According to r2SCAN+U+rVV10, nickel tin ruthenium oxide (Ni2SnRuO6) (space group #146) has an atomic volume of 11 A^3/atom. According to r2SCAN+rVV10, Tl3(SeH)4 (space group P-1) has a spectral reflectance R(λ) at 450 nm of 23 %, a spectral reflectance R(λ) at 550 nm of 28 %, a spectral reflectance R(λ) at 633 nm of 33 % and a spectral reflectance R(λ) at 650 nm of 33 %. At the r2SCAN+rVV10 shifted to the HSE06 gap level, Ba3GaAs3 (space group Cmce) shows a refractive index in the long-wavelength limit of 3.00, an electronic contribution to the dielectric constant of 8.97, an index of refraction n for 589 nm light of 3.56, an optical birefringence (λ → ∞) of 0.142, an optical birefringence at 589 nm of 0.191 and a photon energy hν at the 1 per micron onset of direct absorption of 1.25 eV. At the mBEEF level, Au<sub>6</sub>MgAl intermetallic (space group Fm-3m) shows a ΔH<sub>f</sub> of -0.4 eV/atom. At the DFT (r2SCAN) level, OsSbS (space group P2<sub>1</sub>/c) shows a vibrational free energy F<sub>vib</sub> at T = 50 K of 41 meV per atom, a vibrational free energy F<sub>vib</sub> at T = 100 K of 39 meV per atom, a vibrational free energy F<sub>vib</sub> at T = 200 K of 25 meV per atom, a vibrational free energy F<sub>vib</sub> at T = 298 K of 2 meV per atom, a vibrational free energy F<sub>vib</sub> at T = 600 K of -111 meV per atom and a vibrational free energy F<sub>vib</sub> at T = 1000 K of -320 meV per atom. At the r2SCAN+rVV10 level, Sr<sub>3</sub>Ca<sub>3</sub>TiS<sub>8</sub> (strontium calcium titanium sulfide) (space group R-3m) (at 300 K) shows a lattice thermal conductivity along the a axis within a single 100 nm grain of 2.3 W/m-K, a lattice contribution to the thermal conductivity along b within one grain of size 100 nm of 2.3 W/m-K and an intragrain lattice thermal conductivity along c for a grain size of 100 nm of 2.6 W/m-K. At the r2SCAN+rVV10 level, rhombohedral ZnSnO<sub>3</sub>(11-20) deposited on tetragonal CuInS<sub>2</sub>(110) shows an interface separation energy of 1.11 J m⁻², a minimum interfacial distance of 2.00 Å and an interface dipole potential of 0.678 eV. According to SCAN, Nb<sub>4</sub>SiC<sub>2</sub>P (space group P-6m2) has a calculated E<sub>gap</sub> of 0.0 eV. At the r2SCAN+rVV10 with HSE06 band edges level, Se on Ga's site in Ga5As3Se3 (space group Pmm2) (site 2h at 0.5 0.17 0.5, in the growth that favours it most) shows a formation energy (E<sub>F</sub> = E<sub>g</sub>/2) of 2.65 eV. According to r2SCAN+rVV10, TaSe<sub>2</sub>Br<sub>2</sub> (space group P-1) has a calculated direct gap E<sub>g</sub>,dir with spin-orbit coupling included of 1.12 eV. According to DFT (r2SCAN), the (100) surface plane of tetragonal calcium titanate has a VBM depth below vacuum of 6.5 eV. According to r2SCAN+rVV10, SrCaMnSe<sub>3</sub> (strontium calcium manganese selenide) (space group Cmcm) (remark: has imaginary modes) has a most imaginary phonon frequency of -30 cm-1, a frequency of the highest phonon mode of 268 cm-1 and a highest zone-center longitudinal optical phonon frequency of 268 cm-1. At the r2SCAN+U+rVV10 level, Fr2VBr6 (space group I4/mmm) shows an average Fr Bader charge of 0.86 e, an average V Bader charge of 1.76 e and an average Br Bader charge of -0.58 e. At the r2SCAN+rVV10 level, a-(Al<sub>2</sub>O<sub>3</sub>)<sub>0.754</sub>(HfO<sub>2</sub>)<sub>0.246</sub> (remark: a learned potential made the glass; this method failed its lab check; its conductivities tend to be low) shows a thermal conductivity (Allen-Feldman, 300 K) of 1.24 W/m-K and a thermal diffusivity α at room temperature of 0.494 mm²/s. At the vdW-DF-cx level, B2 NiGa shows a ΔH<sub>f</sub> of -0.4 eV/atom. When it is measured, the formation enthalpy is -89.7 kJ/mol (by high-temperature direct synthesis calorimetry). According to r2SCAN+U+rVV10, cerium manganese iodide (CeMn2I8) (space group #12) has an electron effective mass m<sub>n</sub>* (density of states) of 21 m_0, an effective density of states in the conduction band at room temperature of 2.4e+21 cm⁻³, an energy separation to the next conduction band of the same spin of 0.05 eV, an effective mass of holes of 3.2 m_0, a m<sub>dh</sub>* of 3.7 m_0 and a N<sub>v</sub> at room temperature of 1.8e+20 cm⁻³. According to hybrid DFT (HSE06), Ba<sub>2</sub>Ag<sub>2</sub>TeSeF<sub>2</sub> (space group P4mm) has an electronic contribution to the dielectric constant of 5.18, a refractive index of 2.27, a Δn of 0.280, a below-gap reflectance of 0.152 and an electronic polarizability α<sub>e</sub> of 26.4 Å³ per formula unit. At the DFT (r2SCAN) level, Co<sub>2</sub>HfSi<sub>2</sub> (cobalt hafnium silicide) (space group I4/mmm) shows a cell length a of 3.698 Å, a cell length c of 9.554 Å, a D<sub>calc</sub> of 8.960 g/cm³, a mean nearest-neighbor separation of 2.347 Å, a distance from cobalt to the closest atom in its first coordination shell of 2.218 Å and a maximum first-shell Co–neighbour separation r<sub>max</sub> of 2.218 Å. According to DFT (r2SCAN), BaNb7O9 (space group P4/mmm) has an average Bader volume per Ba atom of 22.1 Å^3, an average Bader volume per Nb atom of 13.0 Å^3 and an average Bader volume per O atom of 11.9 Å^3. At the DFT (r2SCAN) level, Ca<sub>2</sub>PdGa<sub>3</sub> intermetallic (space group Cm) shows an atomic volume of 21 A^3/atom. At the DFT-PBEsol level, Zr<sub>5</sub>Cu<sub>2</sub>Al intermetallic (space group I4/mmm) shows a ΔH<sub>f</sub> of -0.2 eV/atom. At the r2SCAN, against HSE06's band edges level, a Mn dopant on a Si site (MnSi) in Ag<sub>2</sub>CdSiSe<sub>2</sub>S<sub>2</sub> (space group C2) shows an E<sub>C</sub> − E<sub>D</sub> of 1.35 eV, an acceptor energy level E<sub>A</sub> measured from the top of the valence band of 0.83 eV and an energy separation between the deepest defect level and the nearest band edge of 0.83 eV. According to r2SCAN+rVV10, the (001) surface of Na2Ir(OH)6 (space group P-1) (ending in OH over Na, from the bulk band edges) has a surface electron affinity (EA) of 2.7 eV. According to hybrid DFT (HSE06), Mn<sub>5</sub>CuGe<sub>2</sub> (manganese copper germanide) (space group Amm2) (-1% uniaxial strain along [010]) has a calculated E<sub>gap</sub> of 0.0 eV.